{"compound": "CaTe", "space_group": "P63/mmc", "experiment": "CaTe (Fm-3m): volume 31.93 Å³/atom (diffraction)", "method": "TM", "volume [A^3/atom]": 32}